| compound | space group | system | theory | result | lab value |
|---|---|---|---|---|---|
| orthorhombic BaTiO3 | - | uniaxial strain ∥ [001]: -1.5% | HSE06 | calculated band gap 3.4 eV | unstrained BaTiO3 (P4mm): band gap 3.23 eV |
| Hg1 S2 Te1 Zn2 | P3m1, trigonal | - | PBEsol | elastic constant C44 19.56 GPa; Poisson's ratio (Hill average) 0.337; longitudinal speed of sound in a polycrystal 3.855 km/s; transverse speed of sound in a polycrystal 1.914 km/s; elastic Debye temperature 221.2 K | - |
| MgZnO2 | P-4m2 | +2% biaxial strain in the (100) plane | PBEsol | lattice constant c 4.570 Å; density 4.181 g/cm³; mean distance to the nearest neighbour 1.983 Å; shortest distance from Mg to its first shell of neighbours 1.976 Å; longest distance from Mg to its first shell of neighbours 1.989 Å; strain normal to the (100) plane -1.727 % | - |
| Hg2 O4 U1 | C2/m, monoclinic | - | r2SCAN+rVV10 | bulk modulus 95 GPa | - |
| Li2WO4-IV | - | - | the Bethe-Salpeter equation (on r2SCAN's bands) | binding energy of the lowest singlet exciton by the Bethe-Salpeter equation 1.614 eV; height of the first bright exciton above the lowest singlet 0.000 meV; separation of the lowest singlet from the first that isn't dark 0.000 meV; total oscillator strength of the first bright exciton 0.47 per nm³; best-polarised oscillator strength of the first bright exciton 1.4 per nm³; height of the lowest singlet exciton above the lowest triplet 328.2 meV | - |
| orthorhombic MgSiN2 | Pna21 | +1% biaxial strain in the (010) plane | WC | calculated band gap 3.9 eV | unstrained MgSiN2 (Pna21): band gap 5.6 eV (X-ray emission and absorption) |
| Ba1 Pd1 Te1 | P-6m2, hexagonal | - | r2SCAN+rVV10 | density 7.11 g/cm³; energy above competing phases 54 meV/atom; cohesive energy 4.41 eV/atom; states at Fermi level 0.01 per eV per atom | - |
| As2 V3 | P4/m, tetragonal | - | PBE | density 6.87 g/cm³; energy above competing phases 39 meV/atom; cohesive energy 4.89 eV/atom; states at Fermi level 0.61 per eV per atom | - |
| S1 Se1 W1 | P3m1, trigonal | sheet, 1 ML | r2SCAN+D3(BJ) | cleavage energy 0.5 J/m² | - |
| LiV4O8 | I-4m2 | no spin | r2SCAN | density 4.17 g/cm³; cohesive energy 5.77 eV/atom; states at Fermi level 0.753 per eV per atom | - |
| B1 ScAs | - | +2% equibiaxial strain in (001), other strain components zero | PBEsol | resistivity from phonons at 300 K (in the basal plane) 17.56 μΩ cm; resistivity from phonons at 300 K (along c) 15.46 μΩ cm; electron-phonon coupling constant λ 0.124; electrons' mean free path at 300 K 25.19 nm | unstrained ScAs (Fm-3m): resistivity 219 μΩ cm (powder, 300 K, four-lead) |
| 2H-SiC | P6_3mc, hexagonal | - | PBE | lowest optical phonon at the zone centre (negative if imaginary) 261.7 cm⁻¹ | - |
| B2 Hf1 Mn1 O6 | R-3, rhombohedral | - | PBE0 | band gap by PBE0 6.24 eV | - |
| rock-salt SrSe | Fm-3m | - | PBEsol | volume 30 Å³ per atom | volume 30.23 Å³/atom (diffraction) |
| SrAl2C2 | P-3m1 | - | r2SCAN+rVV10 | net magnetic moment 0.0 μB per atom | - |
| brucite-type H2CdO2 | - | - | PBE+D3(BJ) | calculated smallest direct gap 2.124 eV | - |
| Cs1 Nb1 O6 Te1 | Imma, orthorhombic | - | r2SCAN | density 5.41 g/cm³; energy above competing phases -82 meV/atom; cohesive energy 5.02 eV/atom | - |
| ZrSSe | - | sheet | PBE | mean distance to the nearest neighbour 2.616 Å; height between the outermost atoms 3.251 Å; lattice constant a 3.742 Å; lattice constant b 6.471 Å; mean distance from the Zr site to its 6 nearest neighbours 2.640 Å | - |
| C1 O4 Ti8 | P-4m2, tetragonal | - | r2SCAN+rVV10, from the Fermi surface | mean plasma frequency 2.24 eV | - |
| Cs1 F3 Sr1 | Pnma, orthorhombic | - | r2SCAN | density 4.30 g/cm³; energy above competing phases 15 meV/atom; cohesive energy 4.69 eV/atom | - |
| Ag2 S5 Sr2 Zr1 | C2/m, monoclinic | - | r2SCAN | volume 23 Å³ per atom | - |
| Sr6NiZn3 | Immm | - | r2SCAN | largest atomic moment 0.17 μB; magnetisation 0.01 T; size of the spin polarisation at Fermi level 5 %; lead of parallel spins over the best other order 0.0 meV per magnetic atom | - |
| Sn3RuMoO4 | R3m | element: Sn | r2SCAN | range of the isomer shifts of ¹¹⁹Sn's sites 0.00 mm/s; quadrupole splitting of ¹¹⁹Sn 5.26 mm/s | - |
| Bi2 O6 U1 | P-3m1, trigonal | - | r2SCAN+rVV10 | volume 14 Å³ per atom | - |
| IrTeI | Pmmn | - | r2SCAN with spin-orbit coupling | inversion energy by r2SCAN (negative if inverted) -0.31 eV | - |
| In2TeSe | - | sheet, two layers, turned 180°, Se over In | SevenNet-l3i5+D3(BJ) (machine-learned potential) | binding energy of the two layers 0.248 J/m² | - |
| Al1 Ga1 O3 | R-3, rhombohedral | - | r2SCAN | density 5.30 g/cm³; energy above competing phases 13 meV/atom; cohesive energy 5.68 eV/atom | - |
| ordered Sc0.5In0.5N | P-4m2, tetragonal | +1% equibiaxial strain in (001), other strain components zero | optB88-vdW | hole mass (harmonic mean over directions) 1.135 m_e | - |
| Nb | Im-3m, cubic | - | PBE | volume 18 Å³ per atom | volume 18.07 Å³/atom (diffraction) |
| Rb2 S4 Si1 Zn1 | C2, monoclinic | - | HSE06 | calculated band gap 4.5 eV | - |
| Pd6 Rh1 Sc1 | Fm-3m, cubic | - | PBE | volume 15 Å³ per atom | - |
| Hf3 N12 Sc2 Ti7 | Cmmm, orthorhombic | - | r2SCAN, from the optical spectrum | plasma energy of the free electrons 5.72 eV | - |